DFT results

r²SCAN gives LaBN2 (#167) an energy above hull of 16 meV/atom, a cohesive energy of 6.47 eV/atom and a density of 5.66 g/cm³.
In the lab, undoped Lu2Si2O7 (C2/m) shows an optical gap of 7.15 eV (10 K, exciton peak in synchrotron VUV luminescence excitation). MS1 gives a S-for-O substitution (S_O) (site 3 of 3) in beta-lutetium disilicate (1 in 28) a calculated widest gap near the Fermi level of 4.572 eV and a calculated gap between filled and empty levels of 4.572 eV.
r²SCAN gives Sc12Co6Te (Im-3) a sizes of spin moments (with spin-orbit coupling, Co) of 0.48 μB and a net spin moment (with spin-orbit coupling) of 0.73 μB per formula unit.
r²SCAN+D3(BJ) gives an atomically thin sheet of HfZrSe3Te (#12) (2 layers) (remark: doubtful: differences from other cells or methods may come from unequal k-meshes, smearings or other settings) a cleavage energy of 0.4 J/m2.
r²SCAN+rVV10 gives C14H20N2O2S (P21) a volume of 8 Å³/atom.
r²SCAN+SOC predicts that NbFeRu2 (Fm-3m) has a spin magnetisation of 0.96 T.
r²SCAN with HSE06 band edges gives a Co-for-Ba substitution (Co_Ba) in Ba4B2ON4 (#64) (site 8f at 0 0.19 0.31) a transition level above valence band (-1/-2) of 3.12 eV, a transition level below conduction band (-1/-2) of 0.88 eV and a transition level above valence band (-2/-3) of 3.95 eV.
r²SCAN+U+rVV10 predicts that Cu2CoF8 (P-1) has a formation energy of -1.8 eV/atom.
r²SCAN gives Y3Pt4In4 (#71) a formation energy of -1.0 eV/atom.
HSE predicts that FrMnAs (#129) has a calculated band gap of 1.2 eV.
HSE predicts that InGaGeAs2 (#44) has a calculated band gap of 0.6 eV.
r²SCAN gives ScNbPd2Sn2 (#31) a rms displacement along one axis at 298 K (Sc) of 0.076 Å, a rms displacement along one axis at 298 K (Nb) of 0.066 Å, a rms displacement along one axis at 298 K (Pd) of 0.071 Å and a rms displacement along one axis at 298 K (Sn) of 0.072 Å.